Calculated properties

monoclinic Ag<sub>8</sub>Zn<sub>2</sub>Ga [C2/m] | r²SCAN | calculated bandgap energy: 0.0 eV
CdAs2 [I4122] | HLE17 | calculated bandgap energy: 0.6 eV; vs measured: band gap = 1.0 eV (approximate value, crystalline)
C8H8OS2 [P-1] | MGGAC | calculated bandgap energy: 2.4 eV
SrCrO3 [P4/mmm] | HSE | calculated bandgap energy: 2.0 eV
cubic Cu<sub>2</sub>Ge [Fm-3m] | r2SCAN+rVV10 | calculated bandgap energy: 0.0 eV
LiBrCl4 [P-1] | HSE | calculated bandgap energy: 3.2 eV
monoclinic RbGeClF<sub>2</sub> [P2<sub>1</sub>/m] | r2SCAN+rVV10 | calculated bandgap energy: 3.8 eV
orthorhombic HgAg<sub>4</sub> [Immm] | HSE12 | calculated bandgap energy: 0.0 eV
BaCoO2 [P4/nmm] | GGA-PBEsol (remark: not the ground state) | calculated bandgap energy: 0.0 eV
orthorhombic KCr<sub>3</sub>F<sub>9</sub> [Amm2] | HSE | calculated bandgap energy: 0.0 eV
monoclinic Mg<sub>3</sub>WO<sub>6</sub> [P2<sub>1</sub>/c] | HSE | calculated bandgap energy: 4.7 eV
orthorhombic LiHgAs [Fddd] | HSE | calculated bandgap energy: 0.7 eV
trigonal Y<sub>3</sub>C<sub>2</sub> [P-3m1] | GGA-PBEsol | calculated bandgap energy: 0.0 eV
SO2 [P212121], at 8 GPa | SCAN+rVV10 | calculated bandgap energy: 2.2 eV
monoclinic Cd<sub>2</sub>Ge<sub>2</sub>AsP<sub>3</sub> [C2] | DD-r2SCANH | calculated bandgap energy: 1.4 eV
tetragonal TlPdPS<sub>4</sub> [I4/mcm] | r2SCAN+rVV10 | calculated bandgap energy: 1.2 eV
LaLuS2 [P4/mmm] | HSE | calculated bandgap energy: 0.0 eV
monoclinic Co<sub>8</sub>O<sub>2</sub>(TeO<sub>6</sub>)(AsO<sub>4</sub>)<sub>2</sub> [P2<sub>1</sub>/c] | HSE | calculated bandgap energy: 2.5 eV
trigonal Sc<sub>4</sub>Zr<sub>2</sub>S<sub>9</sub> [P-3c1] | HSE | calculated bandgap energy: 0.2 eV
trigonal Tl<sub>2</sub>FePd<sub>3</sub>S<sub>6</sub> [P-3m1] | HSE | calculated bandgap energy: 0.9 eV
rhombohedral Ba<sub>2</sub>AsI [R-3m] | HSE | calculated bandgap energy: 1.8 eV
In2GeS5 [P1] | r2SCANh | calculated bandgap energy: 2.7 eV
orthorhombic TbMnO<sub>3</sub> [Pnma] | HSE (remark: 4f levels left out) | calculated bandgap energy: 1.9 eV; vs measured: smallest direct gap = 1.7 eV (single crystal, 295 K, ellipsometry)
orthorhombic Ag<sub>5</sub>Al<sub>7</sub> [Amm2] | r²SCAN | calculated bandgap energy: 0.0 eV